Simulation summary

Calculations on CsBaPdO$_{3}$ (C2/m, No. 12) with r²SCAN yield an average volume per atom of 19 A^3/atom. With r2SCAN+rVV10, we obtain for Zn$_{2}$AlO$_{2}$(AsO$_{4}$) (P2/c, No. 13) an average volume per atom of 10 A^3/atom. With PBEsol, we obtain for Ca$_{2}$MgO$_{3}$ (Immm, No. 71) (at p = 4.5 GPa) an average volume per atom of 12 A^3/atom. Calculations on C$_{9}$H$_{8}$BrNO (P$\bar{1}$, No. 2) (at p = 8 GPa) with r2SCAN+D3(BJ) yield an average volume per atom of 8 A^3/atom. Experiment gives C9H8BrNO (P-1) at ambient pressure a volume of 10.67 Å³/atom (298 K, diffraction).